Calculated properties

Formula; Space group; System; Method; Remark; Result; lab value
Hf2ON2; P1; -; r2SCAN meta-GGA; -; energy separation ΔE to the next valence band 0.21 eV; -
PdNb2Se6; C2/m; -; r²SCAN+rVV10; -; "layer height h from lowest to highest nucleus 3.89 angstrom; d_interlayer (bulk) 6.21 angstrom; minimum interatomic separation between neighbouring layers 3.51 angstrom"; -
AlZn3Y2; Cm; -; r2SCAN meta-GGA; -; "Bader volume averaged over Y sites 16.8 Å3; Bader volume averaged over Zn sites 22.3 Å3; Bader volume averaged over Al sites 19.6 Å3"; -
HfTh2O6; Pbcn; -; r2SCAN meta-GGA; -; net magnetization 0.00 Bohr magnetons per atom; -
barium sulfate; Pnma; -; HSE06 hybrid DFT; -; mean atomic volume 14.7 A^3/atom; volume = 14.45 Å³/atom (diffraction)
InY3N; Pm-3m; at the lattice parameters of Sc3InN; DFT (PBEsol); -; lowest Γ-point phonon frequency excluding acoustic modes (imaginary reported as negative) 157.6 1/cm; -
Ga2InNi2; P-3m1; -; r2SCAN meta-GGA; -; bulk modulus K 126 GPa; -
LaAsO4; I41/amd; -3% biaxial strain in the (001) plane; r2SCAN meta-GGA; -; mean in-plane stress σ∥ (positive = tensile) -6.489 GPa; -
Sn6NiTm2; Cmmm; (001) slab, a half layer of Tm2Sn2 termination above NiSn4; r2SCAN meta-GGA; -; azimuthally averaged tensile surface stress 0.7 N/m; -
SrCu2AlSi; Imm2; -; r2SCAN meta-GGA; -; DOS at the Fermi level 0.37 per eV per atom; -
δ-SnAu; P6_3/mmc; uniaxial strain ε = +3% along [1-100]; DFT (PBEsol); -; "electronic DOS in a window of about ±0.2 eV centered on the Fermi energy 0.337 states/eV per atom; Fermi velocity averaged over the Fermi surface 11.18 10⁵ m/s; strain energy 2.742 meV/atom; uniaxial stress σ (positive in tension) 1.322 GPa"; -
RhPrGe3; I4mm; -; r2SCAN meta-GGA; -; "interband contribution to ε2 at 3 eV 20; interband contribution to ε2 at 5 eV 9.8"; -
tetragonal MoSi2(001) on NaCl-type NaI(100); -; -; r²SCAN+rVV10; this method failed a lab check: work of separation; W_sep 0.47 J m-2; -
Sc2RhCuIn4; Amm2; -; r2SCAN meta-GGA; metallic, and in good metals electrons carry most of the heat; "Pugh's ductility index (B/G) 2.52; longitudinal sound velocity 4.45 km s⁻¹; shear wave velocity 2.27 km s⁻¹; average sound velocity 2.54 km s⁻¹; Debye characteristic temperature 279 K; minimum lattice thermal conductivity 0.68 W/m·K"; -
TaSr2RbO5; Immm; at the lattice parameters of RbBa2TaO5; DFT (PBEsol); -; theoretical min. direct gap 3.256 eV; -
BiPd; P6_3/mmc; -; r2SCAN meta-GGA; -; DOS at the Fermi level 0.42 per eV per atom; -